Computed values

strontium lead tin telluride (SrPb<sub>2</sub>SnTe<sub>4</sub>) (space group P4/mmm, No. 123), sheared by +1.5% between the [110] and [001] axes | DFT (PBEsol) | hole eff. mass (directional harmonic avg.): 0.136 m0 | E<sub>strain</sub>: 0.284 meV/atom | τ: 0.178 GPa
magnesium cadmium telluride (Mg<sub>3</sub>CdTe<sub>4</sub>) (space group P-4m2, No. 115) | GW (G0W0 from r2SCAN) | theoretical minimum vertical gap between the valence and conduction bands: 3.39 eV | quasiparticle weight at the valence band maximum: 0.78 | quasiparticle renormalization factor Z at the CBM: 0.81 | theoretical energy gap including spin-orbit interaction: 3.14 eV | theoretical direct gap E<sub>g</sub>,dir with spin-orbit coupling included: 3.14 eV [experiment: Mg3CdTe4 (alloy, F-43m): band gap = 2.8 eV (film)]
SrFe2Se4 (space group I4/m) | PBEsol+DMFT | highest long-lived on-site d-electron moment in the paramagnetic (PM) phase: 1.013 Bohr magnetons | max. d-shell μ<sub>inst</sub>: 2.066 Bohr magnetons | mass enhancement m*/m: 2.185
intermetallic Au<sub>2</sub>CuSn (space group R3m, No. 160), (10-10) plane strained biaxially by -1% | vdW-DF-cx (remark: doubtful) | E<sub>strain</sub>: 0.808 meV/atom
magnesium titanium oxide (MgTi<sub>5</sub>O<sub>10</sub>) (space group P2<sub>1</sub>/m, No. 11) | r2SCAN meta-GGA | total magnetic moment per atom: 0.1 μB per atom
vanadium iron nitride (V<sub>3</sub>Fe<sub>2</sub>N) (space group P4<sub>1</sub>32, No. 213) | r2SCAN meta-GGA | cell volume per atom: 11 Å^3/atom
intermetallic Hf<sub>3</sub>Zr<sub>2</sub>Sn<sub>2</sub> (space group C2/m, No. 12) | r2SCAN meta-GGA | DOS at E<sub>F</sub> with SOC: 0.73 per eV per atom
intermetallic ScMgRhCu (space group F-43m, No. 216) | r2SCAN meta-GGA | bulk modulus B: 110 GPa
CoInSn4 (space group C2/c) | r2SCAN meta-GGA | Bader volume averaged over Co sites: 14.0 Å³ | Bader volume averaged over In sites: 25.1 Å³ | Bader volume averaged over Sn sites: 25.9 Å³
C<sub>13</sub>H<sub>15</sub>F<sub>3</sub>N<sub>2</sub>OS (space group P2<sub>1</sub>, No. 4) | r2SCAN+rVV10 | cell volume per atom: 10 Å^3/atom
LiBaPO4 (space group P31c), at 300 K | r2SCAN meta-GGA | lattice contribution to the thermal conductivity: 0.91 W/mK | phonon thermal conductivity of the isotopically pure crystal: 0.92 W/mK | lattice thermal conductivity κ<sub>L</sub> for 100 nm grains: 0.87 W/mK | lattice component of thermal diffusivity: 0.45 mm²/s | volumetric heat capacity at constant volume: 2.03 MJ/(m³ K)
pyrochlore Cd<sub>2</sub>Sb<sub>2</sub>O<sub>7</sub> | r2SCAN meta-GGA | O 2p orbital occupancy per atom: 5.1 | occupied O 2p band center relative to the valence band maximum: -2.87 eV